Calculated properties

Crystal	Space group	Case	Method	Atomic volume [Å³/atom]	experiment
monoclinic Lu2Te4O11	C2/c	-	DFT-r2SCAN	14.1	volume = 13.98 Å³/atom (293 K, diffraction)
NbFeP	Pnma	-	DFT-PBEsol	12.4	-
trigonal HfSeTe	P-3m1	-	r2SCAN+D3(BJ)	27.9	-
TbInSiO5	Imma	-	DFT-r2SCAN	14.0	-
NaTbSiS4	P21/m	-	DFT-r2SCAN	22.6	-
tetragonal TlInF2	P4mm	-	r2SCAN+rVV10	20.2	-
Ti2PtNiAl2	P-6m2	-	DFT-PBEsol	14.3	-
monoclinic C2H8N10O4	P21/c	-	r2SCAN+rVV10	8.2	volume = 8.52 Å³/atom (100 K, diffraction)
monoclinic CuWO3F2	P21/m	under an applied pressure of 8 GPa	PET-OMat-S (machine-learned potential)	12.3	-
tetragonal Ca2LaSbN	P4/mmm	-	DFT-r2SCAN	24.1	-
tetragonal Mg2CoGaGe2	P-4m2	-	DFT-r2SCAN	16.4	-
triclinic CuCoScF7	P-1	-	r2SCAN+U	12.2	-
BaV2PbO6	P4/mmm	-	SevenNet-l3i5 (machine-learned potential)	12.5	-
orthorhombic Ta6RhPt5	Immm	-	DFT-r2SCAN	16.0	-
Ca2SnS4	Pnma	-	DFT-r2SCAN	26.8	-
tetragonal LuInSn2	P4/nmm	-	DFT-r2SCAN	24.6	-
rhombohedral Ca2PbUS6	R3	-	r2SCAN+rVV10	26.1	-
AlB2-type ZrB2	-	-	HISS	10.1	volume = 10.18 Å³/atom (diffraction)
monoclinic Li4(OH)3Cl	P21/m	-	DFT-r2SCAN	11.0	-
monoclinic LiNi4O5	C2/m	-	DFT-r2SCAN	8.8	-
NaLuS2	R-3m	-	AM05	21.5	volume = 21.49 Å³/atom (293 K, diffraction)
ScGe2SbSe4S	Cm	-	DFT-r2SCAN	25.4	-
rhombohedral TaW4	R-3m	-	DFT-HSE06	16.2	-
TlGeF3	P21/m	-	r2SCAN+rVV10	18.6	-